rhombohedral LiRuO3 [R-3m] by PBEsol+DMFT → electronic heat capacity coefficient γ 9.260 mJ/(mol K²)
orthorhombic AgZn2 [Cmcm] by r2SCAN meta-GGA → energy above hull 9 meV/atom, cohesive energy 1.98 eV/atom, states at Fermi level 0.23 per eV per atom, unenhanced Sommerfeld coefficient 1.62 mJ/(mol K²), density 8.77 g/cm³
orthorhombic Nb5Ni [Cmmm] by PBEsol+DMFT → electronic heat capacity coefficient γ 16.590 mJ/(mol K²)
Sr2CaPd4Sn3 [P-4m2] by r2SCAN meta-GGA → energy above hull 28 meV/atom, cohesive energy 3.95 eV/atom, states at Fermi level 0.56 per eV per atom, unenhanced Sommerfeld coefficient 13.2 mJ/(mol K²), density 6.88 g/cm³, formation energy with spin-orbit coupling -0.761 eV/atom
Ta3Sb [Pm-3n] by r2SCAN with the coupling to phonons → Sommerfeld coefficient γ in r2SCAN 3.65 mJ/(mol K²); vs measured: Sommerfeld coefficient 4.28 mJ/(mol K²) (in a somewhat non-stoichiometric sample, from the heat capacity, on a sintered polycrystal)
orthorhombic Ti3Au2Ga3 [Immm] by r2SCAN meta-GGA → energy above hull 79 meV/atom, cohesive energy 4.10 eV/atom, states at Fermi level 0.57 per eV per atom, unenhanced Sommerfeld coefficient 10.80 mJ/(mol K²), density 9.58 g/cm³, formation energy with spin-orbit coupling -0.433 eV/atom
hexagonal Cd2WNbN4 [P-6m2] by PBEsol+DMFT → electronic heat capacity coefficient γ 10.584 mJ/(mol K²)
cubic Y3InB [Pm-3m] by r2SCAN meta-GGA → energy above hull 83 meV/atom, cohesive energy 4.59 eV/atom, states at Fermi level 0.96 per eV per atom, unenhanced Sommerfeld coefficient 11.35 mJ/(mol K²), density 5.06 g/cm³
cubic Nb2CrCu [Fm-3m] by PET-OMAD-S (machine-learned potential) → lowest optical phonon at the zone centre (negative if imaginary) 154.7 cm⁻¹, mean linear thermal expansion coefficient at 300 K 8.744 10⁻⁶/K, mean Grüneisen parameter at 300 K 1.745, heat capacity at constant pressure at 300 K 95.80 J/(mol K), entropy at 298.15 K 138.92 J/(mol K)
tetragonal VMn3Ir12 [P4/mmm] by r2SCAN meta-GGA → energy above hull 17 meV/atom, cohesive energy 6.55 eV/atom, states at Fermi level 0.83 per eV per atom, unenhanced Sommerfeld coefficient 31.4 mJ/(mol K²), density 18.82 g/cm³, formation energy with spin-orbit coupling -0.316 eV/atom
Co2PtAl3, slab model of the (110) surface, about 8 Å thick (on the ordered crystal's own axes) by PBEsol+DMFT → electronic heat capacity coefficient γ 20.112 mJ/(mol K²)
orthorhombic LaBiO3 [Pnma] by r2SCAN meta-GGA → vibrational entropy (50 K) 18.5 J/(mol K), vibrational entropy (100 K) 50.0 J/(mol K), vibrational entropy (200 K) 104.5 J/(mol K), vibrational entropy (298 K) 145.0 J/(mol K), vibrational entropy (600 K) 226.0 J/(mol K), vibrational entropy (1000 K) 288.0 J/(mol K)